Task: estimate the r2SCAN, of the electrons alone, at long wavelengths result for NaGaTe2 (space group #140).
Answer: double refraction 0.482 and index of refraction (n) 2.891

Q: What does HSE06+D3 give for ordered WBr1.5Cl1.5 (space group #189)?
A: The average volume per atom is 26 Å³ per atom.

Experiment gives AgI (P6mm) a volume of 34.45 Å³/atom (diffraction).
Q: What does r2SCAN+rVV10 give for AgI (silver monoiodide) (space group #187)?
A: The average volume per atom is 29 Å³ per atom.

Task: estimate the r2SCAN meta-GGA result for Li2CaEu2F8 (space group I4/mmm) (remark: the magnetic order is undecided).
Answer: net magnetization 1.1 μB per atom

Task: estimate the r2SCAN+U result for Ba4FeO5 (space group Cmcm).
Answer: calculated direct band gap 1.98 eV

Q: What does WC give for ordered Al0.5In0.5Sb (space group #115)?
A: The reciprocal of the direction-averaged inverse hole effective mass is 0.075 mₑ.

Q: What does HSE06 hybrid DFT give for ScUO4 (space group R-3m)?
A: The calculated direct band gap is 2.84 eV.

Task: estimate the HSE06 hybrid DFT result for Zn2PoO3Cl2 (space group P21/m).
Answer: calculated band-gap energy 4.2 eV

Q: What does r2SCAN+U give for LiNiF3 (space group #161)?
A: The largest altermagnetic splitting between spin-up and spin-down bands is 0.11 eV and the energy by which the lowest altermagnetic ordering is favored over its best non-AM competitor is 6.5 meV per magnetic atom.

Task: estimate the VASP (PBE+U) result for Li–O in Al9Ga27N36.
Answer: trap energy measured from the top of the valence band 1.065 eV, DLTS T_max 451 K, emitted photon energy hν 2.11 eV and electron capture coefficient (radiative) 0.146 10⁻¹³ cm³/s

Measurements on ZnCO3 (R-3c) find a density of 4.4 g/cm³ (298 K).
Task: estimate the r2SCAN meta-GGA result for smithsonite (ZnCO3) (space group R-3c).
Answer: theoretical density 4.46 g/cm^3 and E_coh 5.10 eV/atom

Task: estimate the DFT (PBEsol) result for MoRu2Al (space group #123).
Answer: frequency of the lowest Γ-point optical mode (negative values denote imaginary frequencies) 116.3 cm-1

Q: What does HSE06 hybrid DFT give for KGaB2O5 (space group C2)?
A: The net magnetization is 0.0 μB per atom.

Q: What does DFT (PBEsol) give for CoOsAl2 (space group P4/mmm)?
A: The longitudinal sound velocity vl (polycrystalline) is 6.178 km/s, the shear sound speed (polycrystalline) is 3.471 km/s and the Debye temperature from elastic constants is 494.9 K.

Q: What does DFT (PBE) give for LuAl2B6 (space group #51)?
A: The B0 is 183 GPa.

Task: estimate the PBEsol+DMFT at 600 K, paramagnetic result for BaV2H6 (space group #227) (double counting: following, kelvin: 600).
Answer: paramagnetic DMFT band gap 1.1 eV, max. long-lived local moment mz (DMFT, PM phase) 3.0 μB and largest equal-time local moment along one axis in DMFT 3.17 μB

In the lab, B (β-rhombohedral, R-3m) shows a hole mass of 1.8 m_e.
Q: What does vdW-DF2 give for alpha-elemental boron?
A: The reciprocal of the direction-averaged inverse hole effective mass is 0.301 mₑ.

Task: estimate the r2SCAN+rVV10 result for ordered ReSe1.5S0.5 (space group #2).
Answer: theoretical density 8.70 g/cm^3, decomposition energy (negative if stable) 10 meV atom⁻¹ and E_coh 5.04 eV/atom

Task: estimate the PBE0@PBE result for In2BP3 (space group #119).
Answer: calculated band-gap energy 1.7 eV

Q: What does r2SCAN+rVV10 give for NaSc4Se5 (space group #87)?
A: The theoretical density is 4.80 g/cm^3, the decomposition energy (negative if stable) is 25 meV atom⁻¹, the E_coh is 4.98 eV/atom and the electronic density of states at the Fermi level N(EF) is 0.39 per eV per atom.

Task: estimate the r2SCAN meta-GGA result for RbCu2VS4 (space group #40).
Answer: formation energy from the elements -1.0 eV/atom

Q: What does WC give for TiWAlC (space group #187)?
A: The average DOS within approximately ±0.2 eV of the Fermi level is 0.548 states/eV per atom.

Task: estimate the r2SCAN+rVV10 result for TmAgTe2 (space group #160).
Answer: average volume per atom 31 Å³ per atom

Q: What does DFT-LDA give for C14 Laves phase LuOs2?
A: The formation energy from the elements is -0.3 eV/atom.